| formula | space group | system | experiment | functional | result |
|---|---|---|---|---|---|
| sylvite (KCl) | - | - | linear thermal expansion coefficient 36.9 10⁻⁶/K (cubic, single crystal, temperature range uncertain), Grüneisen parameter 1.6 (298.15 K, thermodynamic), heat capacity 51.3 J/(mol K) (298.15 K, evaluated compilation), standard entropy 82.68 J/(mol K) (298 K) | PET-OMAD-S (machine-learned potential) | mean linear thermal expansion coefficient at 300 K 40.18 10⁻⁶/K; mean Grüneisen parameter at 300 K 1.633; heat capacity at constant pressure at 300 K 51.50 J/(mol K); entropy at 298.15 K 84.28 J/(mol K) |
| galena (PbS) | Fm-3m | at 1 GPa | PbS (Fm-3m) at ambient pressure: linear thermal expansion coefficient 20.3 10⁻⁶/K (300 K), heat capacity 49.5 J/(mol K) (298 K), standard entropy 91.2 J/(mol K) (298.15 K, evaluated compilation); PbS (NaCl type, Fm-3m) at ambient pressure: Grüneisen parameter 2 | LDA | mean linear thermal expansion coefficient at 300 K 14.52 10⁻⁶/K; mean Grüneisen parameter at 300 K 1.872; heat capacity at constant pressure at 300 K 49.24 J/(mol K); entropy at 298.15 K 85.18 J/(mol K) |
| Y3PbS4 | Pm-3m | - | - | PBEsol | mean linear thermal expansion coefficient at 300 K 14.09 10⁻⁶/K; mean Grüneisen parameter at 300 K 2.037; heat capacity at constant pressure at 300 K 194.40 J/(mol K); entropy at 298.15 K 280.40 J/(mol K) |
| Ba1 Sr1 Te2 | P4/mmm | - | - | PET-OMAD-S (machine-learned potential) | mean linear thermal expansion coefficient at 300 K 15.12 10⁻⁶/K; mean Grüneisen parameter at 300 K 1.390; heat capacity at constant pressure at 300 K 100.12 J/(mol K); entropy at 298.15 K 195.68 J/(mol K) |
| rock-salt CaO | Fm-3m | - | linear thermal expansion coefficient 13.8 10⁻⁶/K (cubic, 293 to 1273 K), Grüneisen parameter 1.35 (300 K), heat capacity 42.8 J/(mol K), standard entropy 39.75 J/(mol K) | PET-OMAD-S (machine-learned potential) | mean linear thermal expansion coefficient at 300 K 12.03 10⁻⁶/K; mean Grüneisen parameter at 300 K 1.527; heat capacity at constant pressure at 300 K 43.12 J/(mol K); entropy at 298.15 K 41.36 J/(mol K) |
| Ga4AsP3 | P-43m | - | - | PBEsol | mean linear thermal expansion coefficient at 300 K 5.278 10⁻⁶/K; mean Grüneisen parameter at 300 K 0.719; heat capacity at constant pressure at 300 K 178.16 J/(mol K); entropy at 298.15 K 223.12 J/(mol K) |
| Cd4 S3 Se1 | Cm | - | - | PBEsol | mean linear thermal expansion coefficient at 300 K 2.936 10⁻⁶/K; mean Grüneisen parameter at 300 K 0.342; heat capacity at constant pressure at 300 K 187.36 J/(mol K); entropy at 298.15 K 306.08 J/(mol K) |
| B1 Ga3 P4 | P4̄3m | - | - | PBEsol | mean linear thermal expansion coefficient at 300 K 4.852 10⁻⁶/K; mean Grüneisen parameter at 300 K 0.751; heat capacity at constant pressure at 300 K 165.04 J/(mol K); entropy at 298.15 K 178.40 J/(mol K); birefringence (extraordinary less ordinary index) 0.000 |
| zinc-blende CdS | - | - | CdS (P63mc): Grüneisen parameter 0.61 (298 K), heat capacity 47.6 J/(mol K) (300 K); CdS (wurtzite, P63mc): linear thermal expansion coefficient 4 10⁻⁶/K, standard entropy 71 J/(mol K) (298 K) | PBE | mean linear thermal expansion coefficient at 300 K 5.697 10⁻⁶/K; mean Grüneisen parameter at 300 K 0.618; heat capacity at constant pressure at 300 K 46.80 J/(mol K); entropy at 298.15 K 74.28 J/(mol K) |
| Na | Im3̄m | at 8 GPa | Na (Im-3m) at ambient pressure: linear thermal expansion coefficient 72 10⁻⁶/K (295 K), Grüneisen parameter 1.25 (293 K, from expansion), heat capacity 28.3 J/(mol K) (298 K), standard entropy 51.21 J/(mol K) (298 K) | PBEsol | mean linear thermal expansion coefficient at 300 K 13.95 10⁻⁶/K; mean Grüneisen parameter at 300 K 0.797; heat capacity at constant pressure at 300 K 24.42 J/(mol K); entropy at 298.15 K 38.31 J/(mol K) |
| rock-salt MgS | Fm3̄m | - | linear thermal expansion coefficient 14.6 10⁻⁶/K (cubic), heat capacity 45.564 J/(mol K) (niningerite, 298 K), standard entropy 50.33 J/(mol K) (298.15 K) | LDA | mean linear thermal expansion coefficient at 300 K 14.21 10⁻⁶/K; mean Grüneisen parameter at 300 K 1.629; heat capacity at constant pressure at 300 K 45.68 J/(mol K); entropy at 298.15 K 49.34 J/(mol K) |
| Ta1 V1 | Pm3̄m | - | - | PBEsol | mean linear thermal expansion coefficient at 300 K 7.349 10⁻⁶/K; mean Grüneisen parameter at 300 K 1.653; heat capacity at constant pressure at 300 K 50.18 J/(mol K); entropy at 298.15 K 71.44 J/(mol K) |
| Au1 Mg4 Rh3 | Im3̄m | - | - | PBEsol | mean linear thermal expansion coefficient at 300 K 12.56 10⁻⁶/K; mean Grüneisen parameter at 300 K 1.819; heat capacity at constant pressure at 300 K 188.16 J/(mol K); entropy at 298.15 K 243.44 J/(mol K) |
| cubic InP | F4̄3m | - | linear thermal expansion coefficient 4.5 10⁻⁶/K (cubic), Grüneisen parameter 0.6 (high-temperature value, thermal expansion), heat capacity 44.52 J/(mol K) (273.2 K), standard entropy 59.8 J/(mol K) (298.15 K, evaluated compilation) | PBEsol | mean linear thermal expansion coefficient at 300 K 4.455 10⁻⁶/K; mean Grüneisen parameter at 300 K 0.605; heat capacity at constant pressure at 300 K 45.32 J/(mol K); entropy at 298.15 K 64.54 J/(mol K) |
| chalcopyrite CuGaTe2 | I-42d | - | linear thermal expansion coefficient 6.9 10⁻⁶/K (chalcopyrite, 300 K) | PBEsol | mean linear thermal expansion coefficient at 300 K 8.259 10⁻⁶/K; mean Grüneisen parameter at 300 K 0.929; heat capacity at constant pressure at 300 K 96.52 J/(mol K); entropy at 298.15 K 161.08 J/(mol K) |
| La1 P4 Sc3 | Pm3̄m | - | - | PBEsol | mean linear thermal expansion coefficient at 300 K 10.88 10⁻⁶/K; mean Grüneisen parameter at 300 K 1.573; heat capacity at constant pressure at 300 K 184.24 J/(mol K); entropy at 298.15 K 216.32 J/(mol K) |
| In1 N2 Sc1 | P4/mmm | - | - | PET-OMAD-S (machine-learned potential) | mean linear thermal expansion coefficient at 300 K 10.38 10⁻⁶/K; mean Grüneisen parameter at 300 K 2.031; heat capacity at constant pressure at 300 K 82.68 J/(mol K); entropy at 298.15 K 82.12 J/(mol K) |
| B2 ScRu | Pm-3m | - | - | PBEsol | mean linear thermal expansion coefficient at 300 K 8.968 10⁻⁶/K; mean Grüneisen parameter at 300 K 1.689; heat capacity at constant pressure at 300 K 48.56 J/(mol K); entropy at 298.15 K 63.60 J/(mol K) |
| O1 Zn1 | Cmc2₁ | - | O1 Zn1 (P63mc): linear thermal expansion coefficient 4 10⁻⁶/K (average coefficient), Grüneisen parameter 0.81; O1 Zn1 (zincite, P63mc): heat capacity 40.25 J/(mol K) (298 K), standard entropy 43.64 J/(mol K) (298 K) | PET-OMAD-S (machine-learned potential) | mean linear thermal expansion coefficient at 300 K 3.187 10⁻⁶/K; mean Grüneisen parameter at 300 K 0.480; heat capacity at constant pressure at 300 K 40.48 J/(mol K); entropy at 298.15 K 45.88 J/(mol K) |
| 3C-SiC | F4̄3m | at 4 GPa | SiC (3C, F-43m) at ambient pressure: heat capacity 27 J/(mol K) (298 K); SiC (F-43m) at ambient pressure: linear thermal expansion coefficient 2.77 10⁻⁶/K (300 K, handbook value); SiC (phase not stated) at ambient pressure: Grüneisen parameter 0.76 (high-temperature value, thermal expansion); SiC (β, cubic, F-43m) at ambient pressure: standard entropy 16.61 J/(mol K) (298 K) | PBEsol | mean linear thermal expansion coefficient at 300 K 2.064 10⁻⁶/K; mean Grüneisen parameter at 300 K 0.674; heat capacity at constant pressure at 300 K 26.74 J/(mol K); entropy at 298.15 K 16.770 J/(mol K) |
| K4IBr3 | Pm-3m | - | - | PBEsol | mean linear thermal expansion coefficient at 300 K 42.50 10⁻⁶/K; mean Grüneisen parameter at 300 K 1.672; heat capacity at constant pressure at 300 K 209.12 J/(mol K); entropy at 298.15 K 402.48 J/(mol K) |
| Lu1 Ni4 Sb4 Y3 | P4̄3m | - | - | PBEsol | mean linear thermal expansion coefficient at 300 K 10.52 10⁻⁶/K; mean Grüneisen parameter at 300 K 1.671; heat capacity at constant pressure at 300 K 289.9 J/(mol K); entropy at 298.15 K 412.4 J/(mol K) |
| Br1 I1 Rb2 | P4/mmm | - | - | PET-OMAD-S (machine-learned potential) | mean linear thermal expansion coefficient at 300 K 40.21 10⁻⁶/K; mean Grüneisen parameter at 300 K 1.584; heat capacity at constant pressure at 300 K 104.68 J/(mol K); entropy at 298.15 K 232.68 J/(mol K) |
| rock-salt NbC | Fm-3m | - | linear thermal expansion coefficient 6.5 10⁻⁶/K (298 K), heat capacity 36.8 J/(mol K) (B1), standard entropy 35.4 J/(mol K) (298 K) | PBEsol | mean linear thermal expansion coefficient at 300 K 5.386 10⁻⁶/K; mean Grüneisen parameter at 300 K 1.861; heat capacity at constant pressure at 300 K 37.34 J/(mol K); entropy at 298.15 K 34.12 J/(mol K) |
| F4 Pb1 Sr1 | P4/mmm | - | - | PBEsol | mean linear thermal expansion coefficient at 300 K 20.57 10⁻⁶/K; mean Grüneisen parameter at 300 K 2.003; heat capacity at constant pressure at 300 K 143.94 J/(mol K); entropy at 298.15 K 190.44 J/(mol K) |
| cubic ZnSe | - | - | linear thermal expansion coefficient 7.2 10⁻⁶/K (sphalerite), Grüneisen parameter 0.75 (high-temperature value, thermal expansion), heat capacity 49 J/(mol K) (polycrystal, CVD), standard entropy 16.8 cal/(mol K) (298 K) | PBEsol | mean linear thermal expansion coefficient at 300 K 7.177 10⁻⁶/K; mean Grüneisen parameter at 300 K 0.809; heat capacity at constant pressure at 300 K 47.50 J/(mol K); entropy at 298.15 K 72.20 J/(mol K) |
| rock-salt RbBr | Fm3̄m | - | linear thermal expansion coefficient 38.9 10⁻⁶/K (NaCl type), Grüneisen parameter 1.47 (300 K), heat capacity 52.84 J/(mol K) (298 K), standard entropy 109.96 J/(mol K) (298 K) | PBE | mean linear thermal expansion coefficient at 300 K 43.80 10⁻⁶/K; mean Grüneisen parameter at 300 K 1.650; heat capacity at constant pressure at 300 K 52.68 J/(mol K); entropy at 298.15 K 111.50 J/(mol K) |
| B3 AlAs | - | - | linear thermal expansion coefficient 5.2 10⁻⁶/K (300 K), Grüneisen parameter 0.66 (high-temperature value, thermal expansion), heat capacity 45.8 J/(mol K) (zincblende, single crystal), standard entropy 60.2 J/(mol K) (cubic, 298 K) | PBEsol | mean linear thermal expansion coefficient at 300 K 3.849 10⁻⁶/K; mean Grüneisen parameter at 300 K 0.522; heat capacity at constant pressure at 300 K 44.22 J/(mol K); entropy at 298.15 K 55.42 J/(mol K) |
| antifluorite Li₂Se | - | - | heat capacity 71.47 J/(mol K) (298.15 K), standard entropy 71.13 J/(mol K) (298.15 K) | PET-OMAD-S (machine-learned potential) | mean linear thermal expansion coefficient at 300 K 25.70 10⁻⁶/K; mean Grüneisen parameter at 300 K 1.269; heat capacity at constant pressure at 300 K 67.41 J/(mol K); entropy at 298.15 K 76.86 J/(mol K) |
| Nb3 V1 | Fm3̄m | - | - | PBEsol | mean linear thermal expansion coefficient at 300 K 7.648 10⁻⁶/K; mean Grüneisen parameter at 300 K 1.679; heat capacity at constant pressure at 300 K 100.12 J/(mol K); entropy at 298.15 K 137.60 J/(mol K) |
| Al4 As1 Sb3 | P4̄3m | - | - | PBEsol | mean linear thermal expansion coefficient at 300 K 3.957 10⁻⁶/K; mean Grüneisen parameter at 300 K 0.502; heat capacity at constant pressure at 300 K 181.52 J/(mol K); entropy at 298.15 K 256.00 J/(mol K); birefringence (extraordinary less ordinary index) 0.000 |
| Cu | Fm3̄m | at 1.5 GPa | Cu (Fm-3m) at ambient pressure: standard entropy 33.3 J/(mol K) (from free-energy function at 298.15 K); Cu (fcc, Fm-3m) at ambient pressure: linear thermal expansion coefficient 16.5 10⁻⁶/K (293 K), Grüneisen parameter 1.96 (298 K, from expansion, compressibility and heat capacity), heat capacity 24.1 J/(mol K) (273 K) | PBEsol | mean linear thermal expansion coefficient at 300 K 13.43 10⁻⁶/K; mean Grüneisen parameter at 300 K 1.992; heat capacity at constant pressure at 300 K 24.16 J/(mol K); entropy at 298.15 K 31.01 J/(mol K) |